| Element | First ionization potential (eV) |
|---|---|
| manganese | 7.43 |
| boron | 8.30 |
| ytterbium | 6.25 |
| lutetium | 5.43 |
| carbon | 11.26 |
| thorium | 6.31 |